{"formula": "Bi2MgO5", "sg": "P21/c, No. 14", "xc": "HSE06", "calculated VBM–CBM gap [eV]": 2.1}
{"formula": "α-Cr2O3(0001) covered by hexagonal CdS(0001)A", "xc": "r2SCAN+rVV10", "ideal work of separation [J/m2]": 0.80, "smallest cross-interface atomic separation [Å]": 2.34, "interfacial dipole shift [eV]": 0.77}
{"formula": "Y2MnFeSi2", "sg": "P-4m2, No. 115", "xc": "r2SCAN", "zz component of the Fe electric-field-gradient tensor in its principal axis system [×10²¹ V/m²]": -2.68, "EFG asymmetry (Fe)": 0.81, "zz component of the Si electric-field-gradient tensor in its principal axis system [×10²¹ V/m²]": -0.81, "EFG asymmetry (Si)": 0.04}
{"formula": "ordered Mg0.5Zn0.5Se", "sg": "P-4m2, No. 115", "xc": "an optimally tuned hybrid (PBE-based)", "optimally tuned α_SR [%]": 39.2, "second central moment of the Wannier function used in the tuning procedure [Å²]": 2.28}
{"formula": "CuInTe2", "sg": "I-42d", "lab value": "a = 6.179, c = 12.36 Å", "xc": "r2SCAN", "a-axis length [Å]": 6.232, "c-axis lattice parameter [Å]": 12.488}
{"formula": "CsSbCl6", "sg": "C2/c", "xc": "r2SCAN+rVV10", "shear modulus G [GPa]": 7.8, "elastic modulus (E) [GPa]": 19.7, "ν": 0.26, "calculated density [g/cm³]": 3.36, "modulus of hydrostatic compression [GPa]": 13.7, "elastic anisotropy index Aᵁ": 0.34}
{"formula": "NaBiF4", "sg": "P4/mmm, No. 123", "xc": "r2SCAN shifted to the HSE06 gap", "static refractive index n(0)": 1.65, "electronic dielectric constant": 2.73, "refractive index at a wavelength of 589 nm": 1.68, "Δn (long-wavelength limit)": 0.026, "birefringence at 589 nm": 0.028, "Abbe number (ν_d)": 43}
{"formula": "Mn2NiPtSb2", "sg": "R3m, No. 160", "xc": "r2SCAN", "density of states at the Fermi level with spin-orbit coupling [per eV per atom]": 0.31}